Computed values

Formula; Symmetry; System; Functional; Calculated band gap [eV]; measured
cubic spinel zinc gallium oxide; -; -; HSE06; 4.46; -
Sr3Au2Sn2; C2/m; -; HSE06; 0.00; -
cubic Ba2Sr6RhPd; No. 225; -; r²SCAN; 0.00; -
rhombohedral Ba3CeRuO6; No. 167; -; r²SCAN; 0.24; -
wurtzite BeO; P63mc; +4.5% shear strain between [1-100] and [11-20]; PBE0-1/3; 11.12; "unstrained BeO (P63mc): band gap = 10.59 eV (ground-state structure, not zinc-blende; at Γ)"
monoclinic K3CeY2Se6; No. 12; -; HSE06; 2.83; -
Mg2Au3Zn3; Amm2; -; GGA-PBEsol; 0.00; -
monoclinic Na3Gd(BO3)2; No. 14; -; HSE06; 5.64; -
rhombohedral Ca3Ta4O12F2; No. 166; -; HSE06; 5.09; -
HfTa2Nb3N6; P-6m2; -; HISS; 0.00; -
CrO2; R3m; -; HSE06; 0.61; -
rhombohedral lanthanum manganese oxide (LaMnO3); No. 167; -; HSE06; 0.00; LaMnO3 (orthorhombic perovskite, Pnma): band gap = 1.3 eV
C14H12MnN2O4S; P-1; -; HSE06; 3.03; -
hexagonal Ni7Sb; No. 187; -; AM05; 0.00; -
monoclinic Mg5Zn3; No. 12; -; r²SCAN; 0.00; -
cubic K2NaCrF6; No. 225; -; HSE06; 5.89; -
rhombohedral NaAgC2N2; No. 166; -; GGA-PBEsol; 2.36; -
monoclinic lead metaantimonate (PbSb2O6); No. 12; -; r²SCAN; 1.62; PbSb2O6 (P-31m): band gap = 3.54 eV (powder, UV-vis diffuse reflectance)
monoclinic titanous fluoride (TiF3); No. 15; -; HSE06; 2.69; -
orthorhombic BiCu3O2(SeO3)2I; No. 59; -; HSE06; 2.44; -
monoclinic Rb2CuCoCl6; No. 12; -; HSE06; 2.21; -
tetragonal CaCuAu3; No. 107; -; HSE06; 0.00; -
monoclinic CsNb(PO4)2; No. 12; -; GW (G0W0@r²SCAN); 5.40; -
ZrAl3-type Pd3In; I4/mmm; -1.5% biaxial strain in the (110) plane; GGA-PBEsol; 0.00; -
orthorhombic SrCaIrPtSn4; No. 38; (001) plane strained biaxially by +1%, remaining dimensions unchanged; HISS; 0.00; -
tetragonal LaNaOSe; No. 129; in the LaAgOSe lattice; r²SCAN+D3(BJ); 3.42; -
rhombohedral Ga3VO7; No. 160; -; r²SCAN; 3.72; -
rhombohedral PSN; No. 146; -; HSE06; 4.04; Pb2ScNbO6 (alloy, Pm-3m): band gap = 3.2 eV (optical absorption edge)
monoclinic ZrSnSe4; No. 11; -; rVV10; 0.24; -
HfV; Pm-3m; spins parallel; GGA-PBEsol; 0.00; -
MoO3; Cmcm; -; MVS; 0.43; MoO3 (Pnma): band gap = 2.9 eV (direct)
monoclinic Cd5HgS3Te3; No. 8; -1.6% equibiaxial strain in (001); M06-SX; 1.11; -